Reported measurements

CeB6 (D2_1 (CaB6 type), Pm-3m, 7 atoms per cell) by measurement -> volume of the unit cell 70.44 Å³
PdO (P42/mmc, 4 atoms per cell, 0% H2O end of hydrated oxide series, X-ray diffraction) by measurement -> volume of the unit cell 49.1 Å³
AlHO2 (Pnma, Z = 4, diffraction) by measurement -> volume of the unit cell 118 Å³
K2Sr3Mn2P6O21 (P21, 68 atoms per cell, 293 K, diffraction) by measurement -> volume of the unit cell 969.8 Å³
La(OH)3 (hexagonal, P63/m, 14 atoms per cell) by measurement -> volume of the unit cell 142.1 Å³
Li (Im-3m, 2 atoms per cell, 298 K, isotopically 7Li) by measurement -> volume of the unit cell 43.21 Å³
Tl3SbS3 (R3m, hexagonal axes, 21 atoms per cell, diffraction) by measurement -> volume of the unit cell 577.9 Å³
Ba2CaOsO6 (double perovskite, Fm-3m, Z = 4) by measurement -> volume of the unit cell 575.7 Å³
CaCuO2 (tetragonal, P4/mmm, 4 atoms per cell) by measurement -> volume of the unit cell 46.84 Å³
Pu (δ, fcc A1, Fm-3m, 4 atoms per cell, 623 K) by measurement -> volume of the unit cell 99.64 Å³
Pd2MnGe (L2_1, Fm-3m, Z = 4, partially disordered) by measurement -> volume of the unit cell 236.3 Å³
Ho2Ti2O7 (cubic pyrochlore, Fd-3m, 88 atoms per cell, single crystal, 0.5 K, neutron Larmor diffraction) by measurement -> volume of the unit cell 1025 Å³
TbCuSeO (P4/nmm, Z = 2) by measurement -> volume of the unit cell 133 Å³
LaSe (rock-salt, Fm-3m, 8 atoms per cell) by measurement -> volume of the unit cell 222.5 Å³
FeI2 (CdI2 type, P-3m1, Z = 1) by measurement -> volume of the unit cell 95.41 Å³
ScPO4 (I41/amd, 24 atoms per cell, diffraction) by measurement -> volume of the unit cell 250.3 Å³
DyOF (rhombohedral, R-3m, 18 atoms per cell, hexagonal axes) by measurement -> volume of the unit cell 240.5 Å³
PdAsSe (ullmannite type, P213, Z = 4, single crystal, synthetic, single-crystal XRD) by measurement -> volume of the unit cell 226.4 Å³
U3Si2 (tetragonal, P4/mbm, Z = 2) by measurement -> volume of the unit cell 209.5 Å³
Ce2Rh3Si5 (orthorhombic U2Co3Si5-type, Ibam, 40 atoms per cell, Ibam setting, powder XRD refinement) by measurement -> volume of the unit cell 676.1 Å³
TiSe (P63/mmc, 4 atoms per cell, diffraction) by measurement -> volume of the unit cell 68.64 Å³
Ho4FeGa12 (Im-3m, 34 atoms per cell) by measurement -> volume of the unit cell 615.9 Å³
Pd20Te7 (keithconnite, trigonal, R-3, hexagonal axes, Z = 3) by measurement -> volume of the unit cell 1294 Å³
Nb4AlC3 (413 MAX phase, P63/mmc, 16 atoms per cell) by measurement -> volume of the unit cell 203.6 Å³
CdIn4I6 (P4/mnc, 22 atoms per cell, diffraction) by measurement -> volume of the unit cell 800.6 Å³
K (bcc, Im-3m, 2 atoms per cell) by measurement -> volume of the unit cell 144.7 Å³
Ba2ZnWO6 (Fm-3m, 40 atoms per cell, experimental value quoted from Iwakura et al.) by measurement -> volume of the unit cell 535.7 Å³
KCl (rock salt, Fm-3m, 8 atoms per cell) by measurement -> volume of the unit cell 248 Å³
AlCo (β, CsCl type, Pm-3m, 2 atoms per cell) by measurement -> volume of the unit cell 23.49 Å³
ZrIn2 (I41/amd, Z = 8, cell quoted from ICSD 640720) by measurement -> volume of the unit cell 523.6 Å³
Ni2SiO4 (spinel, Fd-3m, Z = 8, high-pressure phase) by measurement -> volume of the unit cell 515.8 Å³
AlCuAsO5 (P21/c, 32 atoms per cell, diffraction) by measurement -> volume of the unit cell 415 Å³